## CdSiN2 in I-42d, at 15 GPa
DFT-PBEsol results
remark: without LO-TO splitting
top optical phonon: 974 cm⁻¹

## tetragonal Mn3Nb2Ti in P4/mmm
DFT (r2SCAN) results
remark: without LO-TO splitting
top optical phonon: 310 cm⁻¹

## SnGe3Te4 in Pmn21
r²SCAN+rVV10 results
remark: has imaginary modes; without LO-TO splitting
top optical phonon: 140 cm⁻¹

## rhombohedral Bi2LuNaO6 in R3
DFT (r2SCAN) results
remark: without LO-TO splitting
top optical phonon: 551 cm⁻¹

## Mg2Al2S3Te2 in P-3m1
BEEF-vdW results
remark: without LO-TO splitting
top optical phonon: 547 cm⁻¹

## NaAg4I5 in I4/mmm
PET-OMat-S (machine-learned potential) results
remark: without LO-TO splitting
top optical phonon: 153 cm⁻¹

## rhombohedral TlRb2NaBr6 in R-3
SevenNet-0 (machine-learned potential) results
remark: without LO-TO splitting
top optical phonon: 143 cm⁻¹

## rhombohedral Zr7Ca2O16 in R-3
DFT (r2SCAN) results
remark: without LO-TO splitting
top optical phonon: 785 cm⁻¹

## AlB2-type calcium disilicide
DFT (r2SCAN) results
remark: without LO-TO splitting
top optical phonon: 440 cm⁻¹
experiment: CaSi2 (layered Zintl phase, R-3m): highest zone-centre phonon 415 cm⁻¹ (powder, Raman spectroscopy)

## orthorhombic PaRbF6 in Cmme
r²SCAN+rVV10 results
remark: has imaginary modes; without LO-TO splitting
top optical phonon: 566 cm⁻¹

## tetragonal In2CoSc3 in P4/mmm
DFT-PBEsol results
remark: without LO-TO splitting
top optical phonon: 270 cm⁻¹

## tetragonal Ga6P2As3Sb in P-4m2, +3% biaxial strain parallel to (001), zero out-of-plane strain
DFT-PBEsol results
remark: without LO-TO splitting
top optical phonon: 327 cm⁻¹

## Mg3CdO4 in Pmm2
MACE-MPA-0 (machine-learned potential) results
remark: without LO-TO splitting
top optical phonon: 562 cm⁻¹

## rhombohedral BiSc3B4O12 in R32
DFT (r2SCAN) results
remark: has imaginary modes; without LO-TO splitting
top optical phonon: 1271 cm⁻¹

## tetragonal ordered Cs0.5Rb0.5LiS in P4mm
hybrid DFT (HSE06) results
remark: without LO-TO splitting
top optical phonon: 390 cm⁻¹

## As2Se3 in P-3m1
r²SCAN+rVV10 results
remark: without LO-TO splitting
top optical phonon: 257 cm⁻¹

## V6PtCd in Pm-3
DFT-PBEsol results
remark: without LO-TO splitting
top optical phonon: 309 cm⁻¹

## monoclinic Cd2Cu2Ba2S5 in C2/m
DFT (r2SCAN) results
remark: without LO-TO splitting
top optical phonon: 300 cm⁻¹

## orthorhombic Co3Fe5Ti in Imm2
EAM (force field) results
remark: without LO-TO splitting
top optical phonon: 322 cm⁻¹

## cubic HgBaCsSb in F-43m
vdW-DF3-opt2 results
remark: without LO-TO splitting
top optical phonon: 92 cm⁻¹

## Bi2Mo3O12 in C2/c
DFT (r2SCAN) results
remark: without LO-TO splitting
top optical phonon: 936 cm⁻¹

## triclinic VCsOBr3Cl in P1
rVV10 results
remark: without LO-TO splitting
top optical phonon: 994 cm⁻¹

## monoclinic Ti2ScO5 in Cc
r²SCAN+U results
remark: without LO-TO splitting
top optical phonon: 725 cm⁻¹

## orthorhombic ZnCa in Cmcm
DFT (r2SCAN) results
remark: without LO-TO splitting
top optical phonon: 184 cm⁻¹